MS-B86bl run on Pt3Al (Cmmm) (remark: doubtful: it includes the strain energy of another functional's geometry) finished: formation energy = -0.65 eV/atom; vs measured: Pt3Al (P4/mbm): formation enthalpy = -0.7255 eV/atom (quoted from the de Boer 1988 and Pretorius 1991 compilations)
RPBE run on Ni5Si2 (Cccm) (remark: −0.03 eV on another face) finished: adsorption energy of H less that of OH by RPBE = -0.28 eV
r²SCAN run on Hf2ZnC (Cmcm) finished: formation energy = -0.72 eV/atom
r²SCAN run on PtSi(110)/Si₀.₅Ge₀.₅(111) interface with N substituted for Ge or Si, at a coverage of 1.25 × 10¹⁴ atoms cm⁻² (remark: another sort of site lies lower; the reference site may not be converged; an idealized interface; this method failed its lab check) finished: segregation energy (from the interior of Si0.5Ge0.5) = -2.50 eV, segregation energy (from the interior of PtSi) = -3.68 eV, partition energy (inside PtSi less inside Si0.5Ge0.5) = 1.18 eV
r²SCAN run on Cr₀.₀₃₃B₀.₉₆₇As (F4̄3m), chemically disordered alloy finished: mean nearest neighbour distances (B–As) = 2.08 Å, mean nearest neighbour distances (Cr–As) = 2.32 Å
r²SCAN run on SrCa3Rh (Pm-3m) finished: reflectance (450 nm) = 47 %, reflectance (550 nm) = 51 %, reflectance (633 nm) = 54 %, reflectance (650 nm) = 55 %
r2SCAN+rVV10 run on a-H₅Si₉₅ (ρ = 2.404 g/cm³) (remark: a learned potential made the glass) finished: Cahill-Pohl minimum thermal conductivity at 300 K = 1.1 W/(m K), Cahill-Pohl minimum thermal conductivity at high temperature = 1.3 W/(m K), longitudinal speed of sound = 7.87 km/s, transverse speed of sound = 4.41 km/s
PBE0@PBE run on tetragonal RbLiSe (P4/nmm), uniaxial strain ∥ [100]: +2.4% finished: calculated smallest direct gap = 4.122 eV
HSE run on cubic CsMnCl₃ (Pm3̄m) finished: calculated band gap = 5.52 eV
r2SCAN+rVV10 run on hexagonal WTe₂ (P6̄m2), 2D slab, 2 monolayers finished: cleavage energy = 0.29 J/m2
r²SCAN run on Hf2ZrO (Cc) finished: volume = 17.4 Å³/atom
r²SCAN run on cubic Laves phase HfCr₂ finished: mean Bader charge (Hf) = 1.14 e, mean Bader charge (Cr) = -0.57 e
r²SCAN run on BaCa(CO3)2 (P21/m) finished: strongest infrared line = 1466 cm-1, strongest infrared line's intensity = 2061 km/mol, total infrared intensity = 7174 km/mol, highest polar longitudinal frequency = 1593 cm-1
rVV10 run on AtF3 (Cmcm) finished: lowest optical phonon at the zone centre (negative if imaginary) = 73.38 cm⁻¹
r2SCAN+rVV10 with HSE06 band edges run on P63mc AlN(11-20) on F-43m SiGe(110) finished: valence offset (film less substrate) = -3.12 eV, conduction offset (film less substrate) = 1.52 eV
r²SCAN run on orthorhombic CaYSi₂ (Cmcm) finished: plasma frequency = 1.41 eV, rms Fermi velocity = 2.87 ×10⁵ m/s, resistivity times mean free path = 87.5 ×10⁻¹⁶ Ω m², lowest plasma frequency = 0.74 eV, highest plasma frequency = 1.72 eV, resistivity times mean free path along best axis = 58.8 ×10⁻¹⁶ Ω m²